DFT results

AM05 run on fcc Pd finished: magnetization M = 0.0 μ_B/atom
r2SCAN meta-GGA run on Ag6ThF12 (No. 148) finished: magnetization M = 0.1 μ_B/atom
DFT (PBEsol) run on RuRh3Co2(11-20) slab (No. 156), 7.9 Å thick film finished: magnetization M = 0.6 μ_B/atom
r2SCAN+rVV10 run on Al5Si4C4N5 (No. 156) finished: magnetization M = 0.0 μ_B/atom
HSE06 hybrid DFT run on Mn6Ga5Al(010) slab (No. 65), 17.1 Å thick film finished: magnetization M = 1.8 μ_B/atom
r2SCAN meta-GGA run on Ti5Nb3 (No. 25) finished: magnetization M = 0.0 μ_B/atom
HSE06 hybrid DFT run on Mg3V2O8 (No. 166) finished: magnetization M = 0.0 μ_B/atom
r2SCAN meta-GGA run on Rb2Ru2Re4Te11 (No. 15) finished: magnetization M = 0.0 μ_B/atom
r2SCAN meta-GGA run on Sc2Mg2Fe (No. 139) finished: magnetization M = 0.0 μ_B/atom
r2SCAN+rVV10 run on GeS2 (No. 137) finished: magnetization M = 0.0 μ_B/atom
r2SCAN+rVV10 run on Au2PuCl6 (No. 15) finished: magnetization M = 0.5 μ_B/atom
r2SCAN meta-GGA run on MnBe3 (No. 123) finished: magnetization M = 0.0 μ_B/atom
r2SCAN+rVV10 run on C8H10Mn3N8O10 (P21/c) finished: magnetization M = 0.0 μ_B/atom
r2SCAN meta-GGA run on NiSO4·H2O (C2/c) finished: magnetization M = 0.2 μ_B/atom
r2SCAN meta-GGA run on CoAgCu4 (No. 12), superlattice with 2/2 periodicity finished: magnetization M = 0.3 μ_B/atom
r2SCAN meta-GGA run on ScTi2Fe9 (No. 166) finished: magnetization M = 1.5 μ_B/atom
WC run on Ta2RhAuCo2Cd2 (No. 115), superlattice with 1/1 periodicity finished: magnetization M = 0.1 μ_B/atom
r2SCAN meta-GGA run on TiTaC2 (No. 141) finished: magnetization M = 0.0 μ_B/atom
r2SCAN+U run on CoV2O6 (No. 15) finished: magnetization M = 0.3 μ_B/atom [expt.: CoV2O6 (P-1): saturation moment per atom 0.3222 μB (powder, in a saturating field, 2 K, magnetisation isotherm)]
r2SCAN+U run on Mn3Cr3W2O16 (No. 1) finished: magnetization M = 0.8 μ_B/atom
r2SCAN meta-GGA run on tetragonal TaNi3 finished: magnetization M = 0.0 μ_B/atom
r2SCAN+U run on ZnNi9Si2AsO16 (No. 166) (remark: the magnetic order is undecided) finished: magnetization M = 0.0 μ_B/atom
r2SCAN meta-GGA run on Ba4Al3Ge (No. 25) finished: magnetization M = 0.0 μ_B/atom
r2SCAN meta-GGA run on MnRhGa (P63/mmc) finished: magnetization M = 1.3 μ_B/atom